DFT results

V4SnTe8 in F-43m | SevenNet-l3i5 (machine-learned potential) | cell volume per atom: 28.3 Å^3/atom
rock-salt cadmium sulfide in No. 225, uniaxially strained by +4.5% along [001] | DFT (r2SCAN) | cell volume per atom: 20.7 Å^3/atom [measured: unstrained CdS (F-43m): volume 24.81 Å³/atom (diffraction)]